Simulation summary

* silica (I41/amd), lattice parameters set to GeO2 values: DFT-PBEsol calculated Eg^dir 3.817 eV; vs experimental value: unstrained SiO2 (P42/mnm): optical gap = 8.75 eV (single crystal, 290 K, optical absorption threshold)
* TaPtGa (F-43m), Sn_Ga defect, growth conditions giving the lowest defect formation energy: r2SCAN with HSE06 band edges (remark: further charges may be stable) defect formation energy with EF halfway between the VBM and CBM 0.16 eV
* Pd6Ag5Te (Immm): DFT-r2SCAN mean Bader charge on palladium atoms -0.15 e, mean Bader charge on silver atoms 0.10 e, mean Bader charge on tellurium atoms 0.40 e
* Hf2SnN MAX phase: DFT-r2SCAN V/N 16.6 Å3/atom
* AgAu3InGa (P21/m): DFT-r2SCAN Ag 4d contribution to N(EF) in states per eV per Ag atom 0.040, Au 5d contribution to N(EF) in states per eV per Au atom 0.079, In 5s contribution to N(EF) in states per eV per In atom 0.13, In 5p contribution to N(EF) in states per eV per In atom 0.32, Ga 4s contribution to N(EF) in states per eV per Ga atom 0.12, Ga 4p contribution to N(EF) in states per eV per Ga atom 0.29
* SrNi2As2 (P4/nmm): DFT-r2SCAN electronic density of states at the Fermi level N(EF) 0.65 per eV per atom
* Mg3PtCu2 (P-3m1): DFT-r2SCAN K0 94 GPa
* Li3Sc3TcO8 (R-3m): r2SCAN shifted to the HSE06 gap photon energy hν at the 1 per micron onset of direct absorption 3.68 eV, calculated optical absorption onset relative to Eg 0.39 eV, photon energy hν at the 10 per micron onset of direct absorption 3.79 eV, direct optical absorption coefficient α at λ = 589 nm 0.00 per μm, limiting efficiency of a 0.5-micrometre-thick solar cell based on the direct absorption spectrum 0.6 %
* ThCu2 (P6/mmm): PBEsol+SOC Fermi velocity vF (rms) 0.44 ×10⁶ m/s, ω_log 9.1 meV, ħω̄_2 12 meV, λ⟨ω²⟩ 67 meV², λ-weighted median phonon energy 10 meV, ħω_max 26 meV
* Zr4IrZn3 (Pmmm): DFT-r2SCAN unscreened Drude plasma energy 3.16 eV, lowest principal unscreened plasma frequency 2.66 eV, energy of the lowest-lying plasmon 15.07 eV, plasmonic FOM (−Re ε/Im ε) at 633 nm 0.05, solar energy absorption of an opaque layer 42 %, T_lum (film thickness 10 nm) 21 %
* MnAuGe (F-43m): DFT-r2SCAN V/N 19.0 Å3/atom
* NiIrGe2 (P21/c): DFT-r2SCAN V/N 14.5 Å3/atom